GeAs4Te7 in P-3m1 | HSE | theoretical band gap 0.52 eV
La2Zr2O7 in Cmc21 | HSE | theoretical band gap 5.34 eV
rhombohedral HfBaF₆ in R3̄ | DD-r2SCANH with spin-orbit coupling | theoretical band gap 12.81 eV
tetragonal Zn₂CaSrCl₈ in I4̄ | HSE | theoretical band gap 5.85 eV
TiZrGe in I4/mmm | HSE12+SOC | theoretical band gap 0.00 eV
Mg3TeSe2 in Cc | DD-RSH-CAM with spin-orbit coupling | theoretical band gap 3.89 eV
ZrFeSb in P63mc, (11-20) surface, 4.3 Å film | HSE | theoretical band gap 0.00 eV
orthorhombic GaAuPd₂ in Fmmm | r²SCAN | theoretical band gap 0.00 eV
trigonal Zn₃MgSe₃Te in P3m1 | DD-r2SCANH | theoretical band gap 1.96 eV
orthorhombic Sn₄Co₂Rh₂SrBa in Imma | HISS | theoretical band gap 0.00 eV
ScGe2 in Cmcm, -2.4% biaxial strain in the (001) plane, other dimensions held | GGA-PBEsol | theoretical band gap 0.00 eV [experimental value: unstrained ScGe2 (Cmcm): band gap 0 eV (a metal, no gap)]
orthorhombic SnAu₄Ag₂ in Cmmm | r²SCAN | theoretical band gap 0.00 eV
β-cristobalite SiO₂ in I4̄2d, (100) biaxial strain, ε = -1.2% | LDA | theoretical band gap 6.30 eV [experimental value: unstrained SiO2 (phase not stated): band gap 9.0 eV (300 K)]
tetragonal InSb₂P₃S₁₂ in I4̄ | DD-r2SCANH with spin-orbit coupling | theoretical band gap 2.48 eV
(001)-oriented tetragonal NbTaC₂ surface in I4₁/amd, 11.1-Å-thick slab | HSE | theoretical band gap 0.00 eV
hexagonal ZnPd₆Sb₂ in P6̄2m | r²SCAN | theoretical band gap 0.00 eV
tetragonal PtFeZr₂Sb₂ in I4̄2d | HSE | theoretical band gap 1.54 eV
MgAg2SiTe4 in I-42m, -3% biaxial strain in the (100) plane | WC | theoretical band gap 0.47 eV
ZrSnBr6 in C2/m | HSE | theoretical band gap 2.55 eV
rhombohedral CaSrNBr in R3̄m | r²SCAN | theoretical band gap 2.51 eV
RuRhPt4 in P4/mmm | r²SCAN | theoretical band gap 0.00 eV
Ta2VMo2 in R-3m | HISS | theoretical band gap 0.00 eV
hexagonal SnTe in P6₃/mmc | HSE03 | theoretical band gap 0.00 eV [experimental value: SnTe (rock salt, Fm-3m): band gap 0.18 eV]
rhombohedral MoNbN₂ in R3̄m, at 12 GPa | WC | theoretical band gap 0.00 eV
GeSi2 in I41/amd | HSEsol | theoretical band gap 0.99 eV
tetragonal ZnCdK₂F₆ in P4/mmm | HSE | theoretical band gap 5.52 eV
trigonal CrAg₂O₂ in P3̄m1, 120° spin-spiral state | HSE | theoretical band gap 0.00 eV
hexagonal Cu₃Ni₂Mg in P6/mmm | HSE | theoretical band gap 0.00 eV
orthorhombic SnBi₂O₅ in Pnma | HSE | theoretical band gap 2.40 eV
tetragonal Sr₂Ca₂SiGe in P4̄m2, at 1.5 GPa | PBEsol+D3 | theoretical band gap 0.23 eV
Sn₄Se₃Te, two-dimensional crystal, under an in-plane biaxial strain of +2.25% | HSE | theoretical band gap 1.64 eV
monoclinic NiCs₂AtO₆ in C2/m | r2SCAN+U | theoretical band gap 1.38 eV